First-principles data

Calculations on As3CaCo5 (space group Cmcm) with r2SCAN yield a convex hull distance ΔE_hull of 69 meV atom⁻¹, a cohesive energy of 4.12 eV/atom, a D(EF) of 0.36 per eV per atom, a Sommerfeld constant without mass enhancement of 7.65 mJ/(mol K²) and a theoretical density of 7.21 g/cm^3. With r2SCAN, we obtain for Fe4TaW (space group F-43m) a convex hull distance ΔE_hull of 69 meV atom⁻¹, a cohesive energy of 5.75 eV/atom, a D(EF) of 0.50 per eV per atom, a Sommerfeld constant without mass enhancement of 7.02 mJ/(mol K²), a theoretical density of 12.38 g/cm^3 and a DFT+SOC formation energy of 0.019 eV/atom. With r2SCAN, we obtain for MgNi3Si2 (space group P6/mmm) a convex hull distance ΔE_hull of 34 meV atom⁻¹, a cohesive energy of 4.63 eV/atom, a D(EF) of 0.55 per eV per atom, a Sommerfeld constant without mass enhancement of 7.74 mJ/(mol K²) and a theoretical density of 5.56 g/cm^3. With r2SCAN, we obtain for Nb4O9Sr2Ta (space group P4/mmm) a convex hull distance ΔE_hull of 8 meV atom⁻¹, a cohesive energy of 6.75 eV/atom, a D(EF) of 0.14 per eV per atom, a Sommerfeld constant without mass enhancement of 5.3 mJ/(mol K²), a theoretical density of 6.98 g/cm^3 and a DFT+SOC formation energy of -2.818 eV/atom. With r2SCAN, we obtain for BiNbTi6 (space group Amm2) a convex hull distance ΔE_hull of 38 meV atom⁻¹, a cohesive energy of 4.66 eV/atom, a D(EF) of 0.97 per eV per atom, a Sommerfeld constant without mass enhancement of 18.32 mJ/(mol K²), a theoretical density of 6.71 g/cm^3 and a DFT+SOC formation energy of -0.039 eV/atom. With r2SCAN, we obtain for CdF12K6 (space group R-3) a convex hull distance ΔE_hull of 46 meV atom⁻¹, a cohesive energy of 3.15 eV/atom, a D(EF) of 0.52 per eV per atom, a Sommerfeld constant without mass enhancement of 23.4 mJ/(mol K²) and a theoretical density of 2.61 g/cm^3. With r2SCAN, we obtain for As2PdZr2 (space group P6_3/mmc) a convex hull distance ΔE_hull of 78 meV atom⁻¹, a cohesive energy of 5.32 eV/atom, a D(EF) of 0.15 per eV per atom, a Sommerfeld constant without mass enhancement of 1.75 mJ/(mol K²) and a theoretical density of 7.71 g/cm^3. Calculations on HfRh (space group Pnma) with r2SCAN yield a convex hull distance ΔE_hull of 29 meV atom⁻¹, a cohesive energy of 6.82 eV/atom, a D(EF) of 0.37 per eV per atom, a Sommerfeld constant without mass enhancement of 1.76 mJ/(mol K²), a theoretical density of 13.24 g/cm^3 and a DFT+SOC formation energy of -0.921 eV/atom. As measured, HfRh (Pm-3m) has a formation enthalpy of -191.6 kJ/mol (experimental value quoted from Topor and Kleppa). As measured, HfRh (phase not stated) has a Sommerfeld coefficient of 2.5 mJ/(mol K²) (annealed 2 h at 1300 °C, low-temperature specific heat). With r2SCAN, we obtain for Nb2Ta5V (space group Pbam) a convex hull distance ΔE_hull of 47 meV atom⁻¹, a cohesive energy of 7.15 eV/atom, a D(EF) of 1.16 per eV per atom, a Sommerfeld constant without mass enhancement of 21.92 mJ/(mol K²), a theoretical density of 13.42 g/cm^3 and a DFT+SOC formation energy of 0.012 eV/atom. Calculations on HfSc9Zr2 (space group P4/mmm) with r2SCAN yield a convex hull distance ΔE_hull of 102 meV atom⁻¹, a cohesive energy of 4.41 eV/atom, a D(EF) of 1.18 per eV per atom, a Sommerfeld constant without mass enhancement of 33.4 mJ/(mol K²), a theoretical density of 4.39 g/cm^3 and a DFT+SOC formation energy of 0.093 eV/atom. Calculations on BaSr2SiO (space group P4/mmm) with r2SCAN+rVV10 yield a convex hull distance ΔE_hull of 62 meV atom⁻¹, a cohesive energy of 4.21 eV/atom, a D(EF) of 0.014 per eV per atom, a Sommerfeld constant without mass enhancement of 0.15 mJ/(mol K²) and a theoretical density of 4.38 g/cm^3. Calculations on Ca2Pd3Sc (space group P4/mmm) with r2SCAN yield a convex hull distance ΔE_hull of 9 meV atom⁻¹, a cohesive energy of 4.17 eV/atom, a D(EF) of 0.52 per eV per atom, a Sommerfeld constant without mass enhancement of 7.32 mJ/(mol K²) and a theoretical density of 6.06 g/cm^3.